DFT results

CuInGe2O6 [R3], on the lattice of CuInSi2O6 by HSE => calculated E_gap 1.70 eV
SrTiO3 (110)/GeSe (001) interface by r2SCAN+rVV10 => interface separation energy 0.563 J/m², minimum distance across the interface d_min 1.84 Å, dipole potential step across the interface -0.0673 eV
ZrSi (111) covered by Ir (111) by r2SCAN+rVV10 (remark: this method failed its lab check) => work of interfacial separation per unit area 4.51 J/m², adhesion work (no more than twice the surface energy of the metal) 4.51 J/m², wetting angle 56 °
Y5Ga2B8 [P4/mbm] by r²SCAN (remark: metallic, and in good metals electrons carry most of the heat) => bulk/shear modulus ratio 1.41, speed of sound (longitudinal) 6.73 km s⁻¹, transverse acoustic velocity 4.06 km s⁻¹, mean sound speed 4.49 km s⁻¹, Debye temperature TD 549 K, amorphous limit of the lattice thermal conductivity 1.4 W/m·K
beta-NiS by r²SCAN => B0 78 GPa; vs lab value: bulk modulus 111 GPa (single crystal, single-crystal X-ray diffraction to 34.7 GPa)
Ti2AgC [P63/mmc] by r²SCAN => crystallographic density Dx 6.34 g/cc, decomposition energy ΔEd (compound minus competing phases) 55 meV atom⁻¹, crystal binding energy relative to isolated atoms 5.49 eV/atom, DOS at EF 0.62 per eV per atom
IrO2 [P42/mnm], -1% uniaxial strain along [110] by SevenNet-0 (machine-learned potential) => V/N 10.9 Å³ per atom; vs lab value: unstrained IrO2 (P42/mnm): volume 10.68 Å³/atom (diffraction)
PbHg3Te4 [P-43m] by GGA-PBEsol => calculated occupied-unoccupied gap 0.000 eV
Na2MnNp2S6 [C2/m] by r²SCAN => centroid of the occupied S 3p PDOS (E_VBM = 0) -2.36 eV
PuSbTe [P4/nmm] by GGA-PBEsol => near-Fermi-level density of states (DOS, window half-width ≈ 0.2 eV) 2.258 states/eV per atom, DOS spin polarization near EF 89.15 %, largest on-site spin moment 4.873 Bohr magnetons
HgZn4S5 [I-4], -0.8% biaxial strain in the (001) plane by HSE => calculated E_gap 2.57 eV
beta-PtO2 [Pnnm] by WC => min. optical phonon freq. at Γ (imag. as negative) 178.1 cm-1